Simulation summary

## AuIn$_{2}$ in No. 225
DFT (PBE) results
volume: 24.9 A^3/atom
measured: volume 22.91 Å³/atom (diffraction)

## NaAsTe$_{2}$ in No. 4
r2SCAN+rVV10 results
volume: 29.7 A^3/atom

## RbMn$_{2}$AlO$_{6}$ in No. 148
r2SCAN+rVV10 results
volume: 14.0 A^3/atom

## B4 magnesia
SevenNet-l3i5 (machine-learned potential) results
volume: 12.2 A^3/atom
measured: MgO (Fm-3m): volume 9.44 Å³/atom (diffraction)

## ThIn in No. 141
DFT (PBEsol) results
volume: 27.6 A^3/atom
measured: ThIn (Pbcm): volume 29.22 Å³/atom (diffraction)

## TlAuI$_{2}$ in No. 12
HSE06 hybrid DFT results
volume: 55.8 A^3/atom

## NaCrTc2O6 in Cm
HSE06 hybrid DFT results
volume: 13.5 A^3/atom

## Y$_{2}$ZrN$_{3}$ in No. 71
r2SCAN meta-GGA results
volume: 13.6 A^3/atom